Computed values

hybrid DFT (HSE06) gives Pb3CdSe4 [P4/mmm] ((100) biaxial strain, ε = -2%) a calculated band gap of 0.31 eV. DSH gives ilmenite CdTiO3 a calculated band gap of 5.36 eV. When CdTiO3 (R-3) is measured, the band gap is 4.03 eV (film, 174.85 nm, UV-Vis transmission). r2SCAN-L gives Cr4ZrSe8 [P-3m1] (spin-polarized, FM) a calculated band gap of 0.00 eV. hybrid DFT (HSE06) gives BaTaS3 [P63/mmc] a calculated band gap of 0.00 eV. DFT (r2SCAN) predicts that Dy2PdGeO6 [P-1] (remark: 4f levels left out) has a calculated band gap of 2.27 eV. M11 gives H2InBr5 [P1] a calculated band gap of 8.85 eV. DFT (PBEsol) gives Cd3Zn2Se3Te2 [R3m] (4 GPa) a calculated band gap of 0.00 eV. r2SCAN+rVV10 predicts that Ru3(CO)6Cl6·8H2O [P-1] has a calculated band gap of 0.94 eV.